First-principles data

We ran DFT-r2SCAN on Fe2BaS3 [Amm2] and found that its ρ is 4.25 g cm⁻³ and its cohesive energy Ec is 4.61 eV per atom.

When AlLaBr [P-3m1] is calculated with r2SCAN+rVV10, the net spin moment is 0.00 Bohr magnetons per atom.

When YMgPt2 [Fm-3m] is calculated with DFT-r2SCAN, the ρ is 11.17 g cm⁻³, the decomposition energy (negative if stable) is 73 meV atom⁻¹, the cohesive energy Ec is 5.36 eV per atom and the density of states at the Fermi level is 0.46 per eV per atom.

When ordered InSe0.5S0.5 [R-3m] is calculated with DFT-r2SCAN, the lowest of the three principal plasma energies is 6.25 eV, the solar absorptance of a flat surface is 37 % and the plasmonic FOM (−Re ε/Im ε) at 633 nm is 0.00.

When ZrTlS2 [P6_3/mmc] (treated as non-magnetic) is calculated with DFT-r2SCAN, the ρ is 5.72 g cm⁻³, the cohesive energy Ec is 4.77 eV per atom and the density of states at the Fermi level is 0.51 per eV per atom.

We ran DFT-r2SCAN on SnCu4P10 [R3m] and found that its V/N is 18.1 Å^3/atom.

When Te2SO7 [Pmn2_1] is calculated with r2SCAN+D4, the ρ is 4.61 g cm⁻³ and the decomposition energy (negative if stable) is -47 meV atom⁻¹. Experiment gives it a density of 4.61 g/cm³ (calculated from X-ray cell).

When FeMnO4 [I-4] is calculated with r2SCAN+U, the maximum magnetic moment on an individual atom is 3.71 μB, the volume magnetization μ0M is 0.34 T and the FM stabilisation energy against the most favourable competing order is -162 meV per magnetic atom.

We ran r2SCAN+rVV10 on alpha-V2Zn2O7 [C2/c] and found that its net spin moment is 0.00 Bohr magnetons per atom.

When CoZr3Si3 [C2/m] is calculated with DFT-r2SCAN, the ρ is 6.00 g cm⁻³, the decomposition energy (negative if stable) is -3 meV atom⁻¹, the cohesive energy Ec is 6.04 eV per atom and the density of states at the Fermi level is 0.37 per eV per atom.

When TiN on 2.75 nm HfO2 and 0.4 nm SiO2, cap plane with 2 Al, oxygen plane with 3 vacant, contact plane with 4 vacant is calculated with PBEsol rigid separation, the work of separation is 7.88 J m-2.

We ran DFT-r2SCAN on hcp Re and found that its V/N is 14.7 Å^3/atom. Experiment gives it a volume of 14.71 Å³/atom (diffraction).

We ran r2SCANh on CuPbO2Br [P2_1/m] and found that its formation enthalpy is -0.78 eV per atom.

We ran DFT-PBE on AlBeV6 [Pm-3] and found that its V/N is 13.1 Å^3/atom.

When ordered SnSb0.5As0.5 [P4/mmm] is calculated with DFT-PBEsol, the maximum zone-centre phonon frequency ω_max of the modelled cell is 153.8 1/cm.

When BaSb2O6 [P-31m] is calculated with AM05, the conduction-band effective mass is 0.43 m_0.

We ran DFT-HSE06 on Sr24P13N35 [Cm] and found that its ρ is 4.72 g cm⁻³ and its decomposition energy (negative if stable) is 31 meV atom⁻¹.

When CoCe6Si3 [Immm] is calculated with DFT-r2SCAN, the V/N is 24.5 Å^3/atom.

We ran r2SCANh on K2TiO3 [Cmc21] and found that its computed Eg^dir is 5.29 eV and its ρ is 2.54 g cm⁻³. Experiment gives K2TiO3 (Cmcm) a density of 3.1 g/cm³.

We ran r2SCAN with spin-orbit coupling on Ba2RuH6 [Fm-3m] and found that its r2SCAN valence-band split-off energy is 0.091 eV, its VB-edge spin splitting Δv from r2SCAN is 0.000 meV, its Rashba parameter at the VBM (r2SCAN) is 0.00 eV Å, its r2SCAN spin splitting at the conduction band minimum is 0.000 meV and its CBM Rashba splitting parameter calculated with r²SCAN is 0.00 eV Å.

We ran DFT-r2SCAN on β-CrK2O4 and found that its net spin moment is 0.00 Bohr magnetons per atom.

When AlB2-type ScB2 is calculated with DFT-PBEsol, the DOS near EF (about ±0.2 eV) is 0.307 states/eV per atom, the average Fermi velocity is 6.066 10⁵ m/s, the direction-averaged ωp is 5.666 eV, the Drude plasma frequency for light polarized in the basal plane is 5.804 eV, the c-axis unscreened plasma energy is 5.379 eV and the (ρλ)_avg over directions is 9.668 10⁻¹⁶ Ω m².

When BiCu3S3 [R-3] is calculated with DFT-r2SCAN, the net spin moment is 0.00 Bohr magnetons per atom.

When InAg2Hf [Fm-3m] (using the HfCu2In cell parameters) is calculated with DFT (LDA), the DOS near EF (about ±0.2 eV) is 0.290 states/eV per atom and the average Fermi velocity is 7.874 10⁵ m/s.

When L12 Al3Sc [Pm-3m] (5 GPa) is calculated with DFT-PBEsol, the DOS near EF (about ±0.2 eV) is 0.292 states/eV per atom, the average Fermi velocity is 8.003 10⁵ m/s, the Voigt–Reuss–Hill shear modulus is 85.63 GPa, the Young's modulus (Voigt–Reuss–Hill average) is 204.6 GPa, the C11 is 216.6 GPa and the C12 is 59.08 GPa. When Al3Sc (L1_2, Pm-3m) at ambient pressure is measured, the shear modulus is 68 GPa (298 K) and the Young's modulus is 166 GPa (298 K).

When zincblende CdS [F-43m] is calculated with DFT-PBEsol, the orientation-averaged phonon thermal conductivity at room temperature is 15.65 W/(m·K) and the average κL at room temperature (isotopically pure) is 16.54 W/(m·K). Measurements on CdS (P63mc) find a thermal conductivity of 20 W/(m K) (283 K, handbook value).

When Ag2CuAsS4 [Pmn21] is calculated with DFT-r2SCAN, the formation enthalpy is -0.18 eV per atom.

We ran r2SCAN+U on NiCs3Cl5 [P2_1/m] and found that its ρ is 3.67 g cm⁻³ and its decomposition energy (negative if stable) is 25 meV atom⁻¹.

When Hf2CoTe2 [P6_3/mmc] is calculated with r2SCAN+rVV10, from the Fermi surface, the mean free-carrier plasma frequency ωpl is 2.46 eV.

We ran DFT-PBE on hcp Hf [P63/mmc] (at 6 GPa) and found that its lowest zone-center optical phonon frequency (negative if imaginary) is 85.10 1/cm.

When ZnLaGeI [P-3m1] is calculated with DFT-HSE06, the computed band gap Eg is 0.90 eV.

We ran DFT-PBE on TaReTe4 [Pmma] and found that its computed Eg^dir is 0.73 eV.